Calculated properties

Crystal, Space group, System, Method, Remark, Computed band gap [eV], experiment
KLi2VS4, Ama2, -, HSE06 hybrid DFT, -, 2.5, -
CaCu6Sn2, P4/mmm, -, HSE06 hybrid DFT, -, 0.0, -
Sn3Se4, R-3m, -, r2SCAN+rVV10, -, 0.0, -
Sn2Ge5Se7, R-3m, "+3% biaxial strain in the (0001) plane, other dimensions held", r2SCAN meta-GGA, -, 0.0, -
La2Cu6P5, I4/mmm, -, r2SCAN meta-GGA, -, 0.0, -
farringtonite magnesium phosphate, P2_1/c, -, MS2, -, 5.7, -
Ba2CaF6, Immm, -, DFT (PBEsol), -, 6.7, -
Sr2CuSbS5, Cmc21, -, HSE06 hybrid DFT, -, 0.4, -
Fe2CrAl, P4mm, -, r2SCAN meta-GGA, -, 0.0, -
VNi2Si3, P-4m2, -, DFT (PBEsol), -, 0.0, -
Cs2Sr2NpO6, C2/m, -, r2SCAN meta-GGA, -, 2.2, -
Ag3AsS4, I-42m, -, HSE06 hybrid DFT, -, 1.5, -
CaCu2O4, I4_1/a, -, r2SCAN meta-GGA, -, 1.0, -
C4H12Cl4N2Pt, Cmce, -, HSE06 hybrid DFT, -, 3.7, -
AmZnPO, R-3m, -, HSE06 hybrid DFT, -, 0.5, -
AgCuTiSe3, P2_1/m, -, HSE06 hybrid DFT, -, 0.7, -
C24H28Nd2O26, P-1, -, HSE06 hybrid DFT, 4f levels left out, 2.9, -
Ba4SbBiO, I4mm, -, DSH, -, 1.2, -
BaSr2SnO, P4/mmm, -, HSE06 hybrid DFT, -, 0.0, -
TaTi2N3, R32, -, HSE06 hybrid DFT, -, 0.0, -
Cs2NpO2Cl4 (dicesium neptunyl tetrachloride), I4/mmm, -, HSE06 hybrid DFT, -, 3.5, -
CaAuInGa(1 1 0), Cmc2_1, 4.2 Å thick, DFT (PBEsol), -, 0.0, -
NaCuIn2S4, I-4, -, HSE06 hybrid DFT, -, 1.8, -
ZnSnF6, R-3, -, DD-RSH-CAM with spin-orbit coupling, -, 10.7, -
Mn5Sb(PO4)6, P1, -, HSE06 hybrid DFT, -, 2.6, -
LiPbVO4, P21/m, -, r2SCAN+rVV10, -, 3.6, -
PtS2Cl6, P-1, -, HSE06 hybrid DFT, -, 3.0, -
Ni2Mo3O8, P6_3mc, -, HSE06 hybrid DFT, -, 2.8, "band gap 1.7 eV (polar hexagonal A2Mo3O8 (kamiokite type), single crystal, optical transmittance)"
Ag2AlGaS4, P2221, 2 + 2 superlattice, WC, -, 1.4, -
K2PtS2, Cmc2_1, -, evGW0@PBEsol, -, 2.7, -
InGa3As4, Pm, -, r2SCAN+SOC, -, 0.4, "In0.25Ga0.75As (alloy, F-43m): band gap 1.18 eV (film, strained on GaAs, optical measurement)"
chalcopyrite lithium indium telluride, -, -, GW (G₀W₀@r2SCAN), -, 2.7, band gap 1.46 eV (chalcopyrite)